Simulation summary

Ho2Ni2Pb (space group Cmmm, No. 65) was studied in r²SCAN, where its volume equals 20.3 Å³/atom. Within r²SCAN+U, Ce3NpO8 (space group R-3m, No. 166) is found to have a volume of 13.4 Å³/atom. Within mBEEF, Fe4Pt5 (space group I4/mmm, No. 139) is found to have a volume of 13.8 Å³/atom. BaCdTe2 (space group I-4m2, No. 119) was studied in r²SCAN, where its volume equals 36.3 Å³/atom. Mn3AlN (space group Pm-3m) was studied in r²SCAN, where its volume equals 12.2 Å³/atom. Cs4AuCuAs2 (space group C2/m, No. 12) (+0.75% [100] uniaxial strain) was studied in PET-MAD-S 1.6 (machine-learned potential), where its volume equals 36.1 Å³/atom. Within r²SCAN, Ba2Mg5In5 (space group Pmmm) is found to have a volume of 28.6 Å³/atom. Within AM05, CdAl2B6 (space group P6/mmm) is found to have a volume of 9.3 Å³/atom. Ca2PbO4 (space group Pbam, No. 55) was studied in r²SCAN+rVV10, where its volume equals 13.7 Å³/atom. Experimentally, Ca2PbO4 (Pbam) has a volume of 13.73 Å³/atom (diffraction). Within PET-OMat-S (machine-learned potential), MoNb5N6 (space group P-62m, No. 189) is found to have a volume of 10.8 Å³/atom. Hf3Co4Ge4 (space group Immm, No. 71) was studied in r²SCAN, where its volume equals 14.4 Å³/atom. TiMnP (space group P-62m, No. 189) was studied in r²SCAN, where its volume equals 12.9 Å³/atom.